Computed values

Q: What does r²SCAN+U give for MnTaV2O8 (space group Cmmm)?
A: The J_s is 0.56 T.

Task: estimate the r2SCAN result for the protactinium plutonium sulfide PaPuS3 (space group Pnma).
Answer: net magnetic moment μ 1.38 μB per atom

Task: estimate the r2SCAN result for NaZn4Sb3 (space group P63/mmc).
Answer: formation enthalpy -0.19 eV atom⁻¹

Task: estimate the r2SCAN result for Zr5C4N (space group R-3m).
Answer: avg. on-site spring constant k of Zr 264 N/m, avg. on-site spring constant k of C 211 N/m and avg. on-site spring constant k of N 158 N/m

Task: estimate the r²SCAN+rVV10 result for the yttrium antimonide YSb2 (space group C2/m).
Answer: Y 4d contribution to N(E_F) in states per eV per Y atom 0.17, Sb 5s contribution to N(E_F) in states per eV per Sb atom 0.025 and Sb 5p contribution to N(E_F) in states per eV per Sb atom 0.28

Task: estimate the r2SCAN result for the lanthanum gallium germanide La3Ga2Ge3 (space group Cmcm).
Answer: formation enthalpy -0.87 eV atom⁻¹

Q: What does PBEsol give for Cd substituting for Li in ferroelectric LiTaO3 (space group R3c) (1 in 8)?
A: The ΔE_sub is 4.00 eV.

Q: What does r²SCAN+rVV10 give for LaKSiTe4 (space group P21)?
A: The Te 5s PDOS per atom integrated over occupied states is 1.8, the VBM-referenced center of mass of the occupied Te 5s partial DOS is -10.36 eV, the Te 5p PDOS per atom integrated over occupied states is 4.5 and the VBM-referenced center of mass of the occupied Te 5p partial DOS is -1.80 eV.

Q: What does r²SCAN with HSE06 band edges give for F on O's site in SrSiO3 (space group P-1) (site 2i at 0.13 0.6 0.06, in the growth that favours it most)?
A: The energy of formation for net charge +1 with the electron chemical potential at the VBM is -3.07 eV, the energy of formation for net charge 0 with the electron chemical potential at the VBM is 2.72 eV and the energy of formation for net charge -1 with the electron chemical potential at the VBM is 6.99 eV.

Q: What does r²SCAN + spin-orbit coupling give for CuAsO3 (space group R-3) (remark: The undoped crystal's own electrons and holes change the coefficient by 10 μV/K or more up to 10²¹ per cm³ at 300 K, up to 10²¹ at 600 K and up to 10²¹ at 900 K, and the second set's often at heavier doping and lower temperature too. Those values, of which some even have their sign reversed, hang on the overlap, and on giving electrons and holes the same relaxation time. r2SCAN can close a real gap. HSE06 gives these bands a gap of 0.80 eV; The holes are so heavy that they may hop rather than move in bands, which the calculation assumes)?
A: The intrinsic electrical conductivity in the a direction divided by the relaxation time at 300 K is 9.9 ×10¹⁸ per Ω m s, the intrinsic electrical conductivity in the a direction divided by the relaxation time at 600 K is 19 ×10¹⁸ per Ω m s, the intrinsic electrical conductivity in the a direction divided by the relaxation time at 900 K is 27 ×10¹⁸ per Ω m s, the undoped conductivity σ along lattice vector c divided by scattering time τ at 300 K is 7.0 ×10¹⁸ per Ω m s, the undoped conductivity σ along lattice vector c divided by scattering time τ at 600 K is 14 ×10¹⁸ per Ω m s and the undoped conductivity σ along lattice vector c divided by scattering time τ at 900 K is 20 ×10¹⁸ per Ω m s.

Task: estimate the r2SCAN result for intermetallic La2MgSn8 (space group P4/mmm).
Answer: real part of the dielectric function at 633 nm -18 and absorptive part ε_2 of the complex permittivity for 633 nm light 19

Task: estimate the r²SCAN + spin-orbit coupling result for the ruthenium boride Ru2B3 (space group P63/mmc) (remark: The undoped crystal's own electrons and holes change the coefficient by 10 μV/K or more up to 10²¹ per cm³ at 300 K, up to 10²¹ at 600 K and up to 10²¹ at 900 K, and the second set's often at heavier doping and lower temperature too. Those values hang on the overlap, and on giving electrons and holes the same relaxation time. r2SCAN can close a real gap).
Answer: S_c (undoped, 600 K) 11 uV/K and S_c (undoped, 900 K) 15 uV/K

Q: What does MACE-MPA-0 (machine-learned potential) give for a (001)-oriented surface of calcium nickel germanide CaNi4Ge6 (space group I-42m) (d_slab = 4.4 Å)?
A: The surface energy per unit area is 0.90 J/m2.

Q: What does r2SCAN give for intermetallic Na2MgSn(0001) surface (space group P63/mmc) (Na termination above MgSn, from the bulk band edges)?
A: The CBM depth below vacuum is 2.13 eV.

Q: What does r2SCAN give for CuCo4GaSe8 (space group F-43m)?
A: The vibrational Helmholtz energy A_vib at 50 K is 36 meV atom⁻¹, the vibrational Helmholtz energy A_vib at 100 K is 33 meV atom⁻¹, the vibrational Helmholtz energy A_vib at 200 K is 18 meV atom⁻¹, the vibrational Helmholtz energy A_vib at 298 K is -8 meV atom⁻¹, the vibrational Helmholtz energy A_vib at 600 K is -129 meV atom⁻¹ and the vibrational Helmholtz energy A_vib at 1000 K is -348 meV atom⁻¹.

Q: What does HSE06 + spin-orbit coupling give for p-type carriers in lithium tantalum niobium oxide Li4TaNb3O12 (space group R3)?
A: The S (300 K, doping 1e+18 cm⁻³) is 704 uV/K, the S (300 K, doping 1e+19 cm⁻³) is 507 uV/K, the S (300 K, doping 1e+20 cm⁻³) is 316 uV/K and the S (300 K, doping 1e+21 cm⁻³) is 162 uV/K.

Q: What does r2SCAN give for the potassium bismuth fluoride K5Bi2F12 (space group C2/m)?
A: The plasma energy ħω_p is 0.62 eV, the RMS Fermi velocity is 1.12 ×10⁵ m/s, the product of resistivity and mean free path is 156 ×10⁻¹⁶ Ω m², the minimum plasma frequency is 0.12 eV, the maximum plasma frequency is 0.97 eV and the resistivity scaling figure of merit ρλ for the best axis is 68.2 ×10⁻¹⁶ Ω m².

Task: estimate the r²SCAN+rVV10 result for a (10-11)-oriented surface of cesium potassium aluminum antimonide Cs6K3AlSb4 (space group P63/mmc) (a half-occupied layer of K termination above a half-occupied layer of Sb, a half-occupied layer of K and Cs).
Answer: outward relaxation of surface K atoms relative to the slab center -0.01 Å

Q: What does HSE06 + spin-orbit coupling give for n-type conduction in GaAs (gallium arsenide)?
A: The (S²σ/τ)_max at T = 300 K subject to abs(S) ≥ 100 μV/K is 0.98 ×10¹⁰ W/(m K² s).

Task: estimate the PBEsol result for double perovskite RuLa2LiO6 ((001) in-plane biaxial strain of -2.4%).
Answer: atomic volume 11.7 Å3/atom
In the lab, unstrained RuLa2LiO6 (P21/c) shows a volume of 12.20 Å³/atom (diffraction).

Task: estimate the r2SCAN result for intermetallic Zr2AuGa3 (space group Fmmm).
Answer: Zr 4d PDOS per atom integrated over occupied states 3.1, centroid of the occupied Zr 4d PDOS (E_F = 0) -2.33 eV, Au 5d PDOS per atom integrated over occupied states 9.5, centroid of the occupied Au 5d PDOS (E_F = 0) -5.64 eV, Ga 4s PDOS per atom integrated over occupied states 1.0 and centroid of the occupied Ga 4s PDOS (E_F = 0) -7.58 eV

Task: estimate the r²SCAN with HSE06 band edges result for La on Ba's site in Ba3Sc4O9 (space group R-3m) (site 6c at 0 0 0.42).
Answer: unpaired-spin count for q = +1 0.00 and unpaired-spin count for q = 0 1

Task: estimate the r2SCAN result for the zirconium titanium tin carbide ZrTi2SnC (space group P4/mmm).
Answer: formation enthalpy -0.66 eV atom⁻¹

Task: estimate the MACE-MPA-0 (machine-learned potential) result for BaAs2Sb (space group C2/m).
Answer: formation enthalpy -0.58 eV atom⁻¹